First-principles data

Fe2ZnAl (I-4m2)
functional: PBEsol+DMFT
largest paramagnetic-state d-shell local moment at long times: 1.748 μ_B
maximum short-time (τ = 0) d-shell moment: 2.262 μ_B
quasiparticle mass renormalisation: 4.334

Mg3CuAl3Ge2 (P-62m)
functional: r2SCAN
rigidity modulus: 46.1 GPa
tensile modulus: 115 GPa
Poisson ratio (ν): 0.25
ρ_calc: 3.88 g/cm3
bulk modulus (K): 76.9 GPa
A_U: 0.10

ScHf2P (Cmcm)
functional: r2SCAN
elastic tensor component C11: 190 GPa
elastic tensor component C12: 64.1 GPa
elastic tensor component C13: 99.9 GPa
elastic tensor component C22: 201 GPa
elastic tensor component C23: 73.4 GPa
elastic tensor component C33: 192 GPa

hexagonal barium vanadium trisulfide (P63/mmc)
functional: r2SCAN
minimum vanadium–sulfur bond distance d_min: 2.38 angstrom
minimum barium–sulfur bond distance d_min: 3.35 angstrom

AgAsSe3F6 (C2/m)
functional: r²SCAN+rVV10
cell volume per atom: 17 Å³ per atom
measured: volume = 17.28 Å³/atom (173 K, diffraction)

SrCaNF (R3m), H_i defect, in the growth limit that most favours this defect
functional: r²SCAN with HSE06 band edges
remark: further charges may be stable
formation energy with the Fermi level at midgap: 0.24 eV

CoNi2Cu3Al6 (Pm), (001) biaxial strain, ε = +3%
functional: PBEsol
cell volume per atom: 13 Å³ per atom

HfTa3V8 (P3m1)
functional: r2SCAN
Fermi-level DOS projected onto Hf 5d orbitals (per eV per Hf atom): 0.97
Fermi-level DOS projected onto Ta 5d orbitals (per eV per Ta atom): 0.71
Fermi-level DOS projected onto V 3d orbitals (per eV per V atom): 1.08

C11H11ClN2Sn (P-1)
functional: r²SCAN+rVV10
elastic tensor component C44: 11.2 GPa
elastic tensor component C55: 3.8 GPa
elastic tensor component C66: 5.0 GPa
elastic tensor component C14: 1.1 GPa
elastic tensor component C15: -0.3 GPa
elastic tensor component C16: 0.7 GPa

Ba2InSbSe5 (Cmc21), Sb_In defect
functional: r²SCAN+rVV10 with HSE06 band edges
remark: further charges may be stable; By its imaginary polar vibration the perfect crystal would distort at 0 K, and these numbers are for the undistorted form
luminescence band width at 300 K for capture of an electron by the defect with charge +1: 0.34 eV

η2-CuAl (C2/m), at 300 kelvin
functional: r2SCAN
median free path ℓ of the phonons that carry heat: 47 nm
median speed of heat-carrying phonons: 3.4 km s⁻¹
median lifetime of the phonons responsible for heat conduction: 12 ps

Sc7Co2Se2 (Imm2)
functional: PBEsol
bulk modulus: 89 GPa